{"formula": "t-zirconium dioxide", "case": "+2.4% axial strain in the [001] direction", "xc": "rigid-ion Morse (force field)", "remark": "doubtful: this method may have relaxed the cell to another structure than the given one", "volume [Å³/atom]": 11.2, "observed": "unstrained ZrO2 (P42/nmc): volume = 11.16 Å³/atom (diffraction)"}
{"formula": "cubic niobium metal (Nb)", "sg": "No. 229", "xc": "r2SCAN", "density [g/cm³]": 8.57, "energy above competing phases [meV/atom]": 0, "cohesive energy [eV/atom]": 6.43, "states at Fermi level [per eV per atom]": 1.42, "observed": "density = 8.55 g/cm³ (298 K), cohesive energy = 720.7 kJ/mol"}
{"formula": "LaAlO3", "sg": "P-6m2", "xc": "PBEsol", "theoretical smallest direct gap [eV]": 2.189, "observed": "LaAlO3 (R-3c): band gap = 5.6 eV (single crystal, optical measurement)"}
{"formula": "rhombohedral ordered Sc₀.₅Ga₀.₅N", "sg": "No. 166", "case": "at 4 gigapascals", "xc": "PBEsol", "mean electron mass [m_e]": 0.48}
{"formula": "hexagonal Mo₅N₆", "sg": "No. 193", "case": "(112̄0) surface plane", "xc": "r2SCAN", "surface energy [J/m2]": 2.16}
{"formula": "trigonal Ti₄La₄SrO₁₅", "sg": "No. 158", "xc": "r2SCAN", "bulk modulus [GPa]": 154}
{"formula": "tetragonal MoCu₂Se₄", "sg": "No. 121", "xc": "an optimally tuned hybrid (PBE-based, with a spin-orbit correction)", "theoretical excess of the least direct gap over the band gap, by the optimally tuned hybrid [eV]": 0.26}
{"formula": "Li2MoRuAl4", "sg": "Cmmm", "xc": "r2SCAN", "volume [Å³/atom]": 13.9}
{"formula": "fluorite-type PtAl2", "sg": "Fm-3m", "xc": "isotropic Eliashberg theory in PBEsol", "superconducting temperature by isotropic Eliashberg theory [K]": 0.3, "observed": "superconducting temperature = 0.5 K (CaF2 type)"}
{"formula": "tetragonal VLiOF", "sg": "No. 123", "case": "double counting: following, kelvin: 600", "xc": "PBEsol+DMFT at 600 K", "magnetic ions' share of the states at the poorer edge of the gap by DMFT, taken as 0 if there is no gap or a wide band sets it [%]": 82}
{"formula": "rhombohedral yttrium oxyfluoride", "xc": "PBEsol", "lowest optical phonon at the zone centre (negative if imaginary) [cm⁻¹]": 136.8}
{"formula": "tetragonal MnLiRbO₂", "sg": "No. 115", "xc": "r2SCAN", "density [g/cm³]": 3.67, "energy above competing phases [meV/atom]": 42}
{"formula": "MoNi", "sg": "P4/mmm", "case": "-0.8% biaxial strain in the (001) plane", "xc": "r2SCAN", "lowest optical phonon at the zone centre (negative if imaginary) [cm⁻¹]": 182.7}
{"formula": "cubic Li₄H₃I", "sg": "No. 221", "xc": "vdW-DF-cx", "volume [Å³/atom]": 16.5}
{"formula": "B1 lead(II) selenide", "case": "(001) surface plane, thickness t = 9.3 Å", "xc": "SCAN", "remark": "doubtful: it includes the strain energy of another functional's geometry", "surface energy [J/m2]": 0.30}
{"formula": "rhombohedral BiLiTe₂", "sg": "No. 166", "xc": "HSE06", "theoretical least direct gap [eV]": 1.59}